First-principles data

We ran HSE on C$_7$H$_{13}$ClOPdS (space group P$\bar{1}$) and found that its calculated bandgap is 3.36 eV.
We ran HSE on CaSeSrTe (space group R3m) and found that its calculated bandgap is 2.47 eV.
We ran HSE on NbP$_2$ (space group C2/m) and found that its calculated bandgap is 0.00 eV.
We ran HSE on barium tetragermanate-type BaO$_9$Si$_4$ (space group P321) and found that its calculated bandgap is 6.45 eV.
When Ag$_2$Br$_6$CaLi (space group P$\bar{1}$) is calculated with r2SCAN+rVV10, the calculated bandgap is 0.08 eV.
When RuS$_8$Ta$_4$ (space group P6$_3$/mmc) is calculated with HSE, the calculated bandgap is 0.00 eV.
We ran r2SCAN+U on Ru-1212 (Cu$_2$GdO$_8$RuSr$_2$) (space group P4/mbm) and found that its calculated bandgap is 0.00 eV.
We ran r²SCAN on Au$_2$NOTi$_6$ (space group Fm$\bar{3}$m) and found that its calculated bandgap is 0.00 eV.
When AlCaPt(10$\bar{1}$0) surface (space group P$\bar{6}$2m) (film thickness 11.8 Å) is calculated with MS1, the calculated bandgap is 0.00 eV.
When GaMg$_2$O$_6$V (space group R3) (cell parameters taken from Mg$_2$InVO$_6$) is calculated with HSE, the calculated bandgap is 3.45 eV.
We ran GGA-PBEsol on 2H-CSi (space group P6$_3$mc) (uniaxial [0001] strain of -4.5%) and found that its calculated bandgap is 2.01 eV. Measurements on unstrained CSi (2H, P63mc) find a band gap of 3.2 eV.
We ran HSE on Zn6Hg2S6TeSe (space group Imm2) and found that its calculated bandgap is 1.63 eV.
We ran LDA on CdTe$_5$Zn$_4$ (space group P3m1) (ε$_{biax}$ = +1% in the (0001) plane) and found that its calculated bandgap is 0.75 eV.
We ran HSE on Ba2La(CO3)3F (space group P21/m) and found that its calculated bandgap is 6.60 eV.
We ran r2SCAN+rVV10+SOC on Na$_2$Pb$_2$S$_3$ (space group C2/m) (+1.5% uniaxial deformation along [001], cell otherwise fixed) and found that its calculated bandgap is 1.11 eV.
When As$_2$CaCe (space group R$\bar{3}$m) is calculated with HSE, the calculated bandgap is 1.10 eV.
We ran HSE on Al$_6$Mg$_4$O$_{12}$Te (space group I$\bar{4}$3m) and found that its calculated bandgap is 4.50 eV.
We ran GGA-PBEsol on Cs3TlF4 (space group R3m) and found that its calculated bandgap is 4.02 eV.
When C$_2$Na$_2$Pd (space group P$\bar{3}$m1) is calculated with r²SCAN, the calculated bandgap is 1.02 eV. In experiments on it, the smallest direct gap is 2.09 eV (powder, diffuse reflectance).
We ran HSE on F$_6$K$_3$Pd (space group P2$_1$/c) and found that its calculated bandgap is 2.79 eV.
When BiO$_6$RuSc (space group P$\bar{3}$1c) is calculated with HSE, the calculated bandgap is 0.00 eV.
We ran HSE on ErLiSSe (space group R3m) (remark: 4f levels left out) and found that its calculated bandgap is 2.65 eV.
When Cl$_2$Sr (space group P$\bar{3}$m1) is calculated with DD-RSH-CAM, the calculated bandgap is 8.44 eV. Measurements on Cl2Sr (Fm-3m) find a band gap of 7.5 eV (Cl K and L2).
We ran HSEsol on Cl$_4$F$_2$Rb$_2$V(110) surface (space group C2/m) (film thickness 22.4 Å) and found that its calculated bandgap is 3.09 eV.